- CaF6Si in #225: r2SCAN+D4 conduction-band effective mass 0.63 m0
- GeTe2 in Fdd2: r2SCAN+rVV10 C44 6.4 GPa, C55 12.8 GPa, C66 8.2 GPa
- HfZr2Se4 in C2/m: r²SCAN formation enthalpy -1.48 eV atom⁻¹
- Ag2InPr in #225: r²SCAN (remark: 4f levels left out) theoretical band-gap energy 0.00 eV [observed: band gap = 0 eV (a metal, no gap)]